{"compound": "HfRu₄Ga₃", "space_group": "Pmmm", "method": "DFT (r2SCAN)", "volume [Å³/atom]": 14.3}
{"compound": "Ta₃C₂S", "space_group": "R3m", "method": "DFT (r2SCAN)", "volume [Å³/atom]": 12.5}
{"compound": "Al₂In₂PAsSb₂", "space_group": "Fmm2", "method": "PET-OMat-S (machine-learned potential)", "volume [Å³/atom]": 28.8}
{"compound": "Sc₂HfCu", "space_group": "P4/mmm", "system": "under uniaxial strain of +0.5% in the [001] direction", "method": "DFT (PBEsol)", "volume [Å³/atom]": 19.4}
{"compound": "Mn", "space_group": "Fm-3m", "system": "at 10 GPa", "method": "CHGNet 0.3.0 (machine-learned potential)", "volume [Å³/atom]": 10.3, "experiment": "Mn (I-43m) at ambient pressure: volume 12.20 Å³/atom (diffraction)"}
{"compound": "Sr4PdCuZn2", "space_group": "P-6m2", "method": "rVV10", "volume [Å³/atom]": 33.1}
{"compound": "Tl₂LaCeSe₄", "space_group": "P2/m", "method": "r2SCAN+rVV10", "volume [Å³/atom]": 31.4}
{"compound": "Rb₂K(CO₃)₂", "space_group": "C2/m", "method": "DFT (r2SCAN)", "volume [Å³/atom]": 16.8}